| compound | symmetry | case | functional | remark | result | experiment |
|---|---|---|---|---|---|---|
| NaCaRhCl₆ | P-31c, trigonal | - | r2SCAN+rVV10 | - | in-plane (ab) electron effective mass 14 mₑ; electron effective mass along c 4.5 mₑ | - |
| ScHfN2 | P4/mmm | (001) surface, ending in ScN over HfN and, on the other side, ending in HfN over ScN | r2SCAN | - | average surface energy of the two slab faces 1.62 J/m^2; average isotropic surface stress (positive = tensile) 3.6 N/m | - |
| KNpSnCl₆ | P-31c, trigonal | - | r2SCAN+rVV10 shifted to the HSE06 gap | - | ordinary refractive index at 589 nm 1.81; refractive index nc at 589 nm 1.74 | - |
| FeGe | Pnma, orthorhombic | - | r2SCAN | - | mean imaginary dielectric constant ε₂ due to interband transitions at wavelengths of 800 to 2500 nm 34 | - |
| TaNb₂WS₈ | P-6m2, hexagonal | neutral S vacancy (site 3 of 4), 48-atom supercell, referenced to the pure elements | MS0 | doubtful: it includes the strain energy of another functional's geometry | defect formation energy 2.08 eV | - |
| YPtAl | Pnma, orthorhombic | - | r2SCAN | - | average QTAIM atomic volume of Y 15.1 Å^3; average QTAIM atomic volume of Pt 34.2 Å^3; average QTAIM atomic volume of Al 9.5 Å^3 | - |
| C₁₀H₁₆Br₆In₂P₂ | Pm, monoclinic | - | r2SCAN+rVV10 | - | effective electron mass in the b direction 0.98 mₑ; effective mass mn* for electrons 20° away from [10−1] 2.0 mₑ; effective mass mn* for electrons 13° away from [101] 6.8 mₑ | - |
| BaYCuFeO₅ | P4mm, tetragonal | temp. 300 K | r2SCAN+U | - | frequency at which the normalised accumulated lattice thermal conductivity reaches 50% 69 cm^-1; frequency at which the normalised accumulated lattice thermal conductivity reaches 90% 284 cm^-1 | - |
| Sr₂Pd₄AlSn₃ | P-4m2, tetragonal | - | r2SCAN | metallic, and in good metals electrons carry most of the heat | bulk/shear modulus ratio 3.85; longitudinal sound velocity vL 3.91 km s⁻¹; transverse speed of sound 1.72 km s⁻¹; mean acoustic wave velocity 1.94 km s⁻¹; Debye characteristic temperature 205 K; minimal lattice thermal conductivity (k_min) 0.51 W/mK | - |
| LaCePt2In6 | Amm2 | - | LDA | - | total magnetic moment per atom 0.07 μ_B/atom | - |
| wöhlerite (Na₂Ca₄ZrNbSi₄O₁₇F) | - | - | r2SCAN | - | minimum Si–O interatomic distance 1.60 Å; minimum Nb–O interatomic distance 1.83 Å; minimum Zr–O interatomic distance 2.07 Å; minimum Na–F interatomic distance 2.20 Å; minimum Ca–F interatomic distance 2.25 Å; minimum Ca–O interatomic distance 2.27 Å | - |
| ScCo₆Ge₄Si₂ | P6/mmm, hexagonal | - | r2SCAN | - | rigidity modulus 121 GPa; modulus of elasticity 299 GPa; Poisson coefficient 0.24; volumetric mass density 7.66 g/cm3; bulk modulus −V(∂P/∂V) 189 GPa; universal anisotropy index A^U 0.24 | - |
| Zr₅Zn₄Al | P4/mmm, tetragonal | - | PBEsol | - | mean atomic volume 18.0 Å³ per atom | - |
| Zn₃(AsO₄)₂·8H₂O | C2/m, monoclinic | temp. 300 K | r2SCAN+rVV10 | - | 50% quantile of the κL-weighted phonon frequency distribution for a 100 nm grain size 66 cm^-1; 90% quantile of the κL-weighted phonon frequency distribution for a 100 nm grain size 140 cm^-1 | - |
| Pd₃AgSb₈ | R-3, rhombohedral | - | r2SCAN | - | reflectance at 450 nm 65 %; reflectance at 550 nm 63 %; reflectance at 633 nm 62 %; reflectance at 650 nm 62 % | - |
| grossular (Ca₃Al₂Si₃O₁₂) | - | - | BEEF-vdW | - | shear modulus (isotropic average) 97.6 GPa; isotropic modulus of elasticity E 241 GPa; effective isotropic Poisson ratio 0.234; C11 287 GPa; C12 82.5 GPa; C13 82.5 GPa | shear modulus = 104 GPa (garnet), Poisson's ratio = 0.24 (grossular), C11 = 322 GPa (295 K, Brillouin scattering), C12 = 91.2 GPa (grossular, garnet, single crystal, 298 K, 99 mol% grossular) |
| BeCuGaSe₃ | Cc, monoclinic | (001) biaxial strain, ε = -0.5% | MACE-MPA-0 (machine-learned potential) | - | energy relative to the unstrained structure 0.442 meV per atom; ⟨σ∥⟩ (tension positive) -0.685 GPa | - |
| alpha-Na₂PtO₃ | C2/c, monoclinic | - | r2SCAN | - | constant-volume specific heat (Cv, 298 K) 0.406 J/g·K | - |
| Y₂O₂(SeO₃) | P2₁/c, monoclinic | - | r2SCAN | - | volumetric mass density 4.35 g/cm3; energy relative to the most stable decomposition products 11 meV per atom; cohesive energy Ec 5.91 eV atom⁻¹ | - |
| HfTi₂Te₆ | P-31m, trigonal | 2D sheet, 2-layer slab | r2SCAN+D3(BJ) | - | cleaving energy 0.42 J/m^2 | - |
| film of P4/nmm SnO(001) on Fm-3m PbSe(100) | - | - | r2SCAN+rVV10 | - | separation work 0.326 J/m^2; minimum distance across the interface d_min 3.50 Å | - |
| SiP₂O₇ | P6₃/m, hexagonal | Nb atom occupying a Si lattice site | DD-RSH-CAM | - | (+1/0) thermodynamic transition level above the valence band edge 5.24 eV; (+1/0) thermodynamic transition level below the conduction band edge 5.93 eV; (0/-1) thermodynamic transition level above the valence band edge 7.31 eV; (0/-1) thermodynamic transition level below the conduction band edge 3.86 eV | - |
| KTlNbCl₆ | P-31c, trigonal | - | r2SCAN+rVV10 | - | m*_DOS (electrons) 3.5 mₑ; effective density of states in the conduction band at 300 K 1.6e+20 cm⁻³; energy offset of the next same-spin conduction band 0.00 eV; exchange splitting between the conduction band minima of the two spin channels 0.46 eV; effective hole mass 6.3 mₑ; hole DOS mass mdh 5.3 mₑ | - |
| HfSnS₃ | Pnma, orthorhombic | Hf vacancy | r2SCAN+rVV10 with HSE06 band edges | further charges may be stable | (0/-2) thermodynamic transition level above the valence band edge 0.49 eV; (0/-2) thermodynamic transition level below the conduction band edge 1.18 eV; (-2/-3) thermodynamic transition level above the valence band edge 0.91 eV; (-2/-3) thermodynamic transition level below the conduction band edge 0.76 eV; (-3/-4) thermodynamic transition level above the valence band edge 0.96 eV; (-3/-4) thermodynamic transition level below the conduction band edge 0.71 eV | - |